Crystal; Symmetry; System; measured; Functional; Volume per atom [Å³/atom]
trigonal dititanium carbide; R-3m, #166; -; -; r2SCAN; 13
SrAg2Pt; Cmcm; -; -; r2SCAN; 22
monoclinic Hg₃Cd₃S₂Te₄; Pm, #6; -; -; PET-OMat-S+D3(BJ) (machine-learned potential); 32
monoclinic SnPd₅; C2/m, #12; -; -; PBEsol; 15
hexagonal boron nitride; -; +0.5% strain applied along the [11-20] axis; unstrained BN (P63/mmc): volume 9.04 Å³/atom (diffraction); LDA; 9
monoclinic V₂CoAg₂Se₆; C2/m, #12; -; -; r2SCAN; 22
cubic Ru₂MnSb; Fm-3m, #225; -; -; SevenNet-0 (machine-learned potential); 15
orthorhombic Ga₂NiDy; Cmcm, #63; -; -; r2SCAN; 17
HfZr3Cu4; Cm; -; -; r2SCAN; 17
hexagonal ordered Hf₀.₅Zr₀.₅; P-6m2, #187; (0001) in-plane biaxial strain of +2%; -; r2SCAN; 23
orthorhombic Os₂MgO₆; Pnn2, #34; -; -; HSE06; 11
orthorhombic BiSn₂MgAs; Cmc2₁, #36; -; -; PBEsol; 26
monoclinic YLaSe₄; C2/m, #12; -; -; MS1; 29
GeSeS; P21/c; 2 + 2 superlattice; -; r2SCAN+D3(BJ); 26
rhombohedral RuPdF₆; R-3, #148; (0001) in-plane biaxial strain of -1%; -; PBEsol; 13
rhombohedral Al₃Ga₄NP₆; R3m, #160; -; -; r2SCAN; 19